Hg3CdSe4 [Pmn21]
functional: HSE06
computed energy gap: 0.29 eV

Cd2SeTe [I-42d, #122]
functional: HSE06
computed energy gap: 1.50 eV

chalcopyrite AgInSe2 [I-42d]
functional: B3LYP
computed energy gap: 1.08 eV
observed: band gap = 1.23 eV (chalcopyrite, 100 K, optical absorption)

Mg6SSe5 [P31m]
functional: PBEsol
computed energy gap: 2.62 eV

silver gold antimonide Ag4Au8Sb [Pmm2, #25]
functional: r2SCAN
computed energy gap: 0.00 eV

YSbSe3 [R-3]
functional: HSE06
computed energy gap: 1.54 eV

VSe2H, two-dimensional (2D) nanosheet
functional: r2SCAN+D3(BJ)
computed energy gap: 1.74 eV

LuZrNO2 [I212121, #24], at 8 GPa
functional: vdW-DF-cx
computed energy gap: 2.18 eV

yttrium carbide Y2C [Cmcm, #63]
functional: r2SCAN
computed energy gap: 0.00 eV
observed: Y2C (R-3m): band gap = 0 eV (metallic, no gap)

sodium lithium arsenide Na2LiAs2 [C2/m, #12]
functional: r2SCAN
computed energy gap: 0.00 eV

C15H11NO4S [P-1]
functional: r2SCAN+rVV10
computed energy gap: 2.89 eV

CoPt2Ni9 [P-3m1], +1% biaxial strain in the (0001) plane
functional: HSE06
computed energy gap: 0.00 eV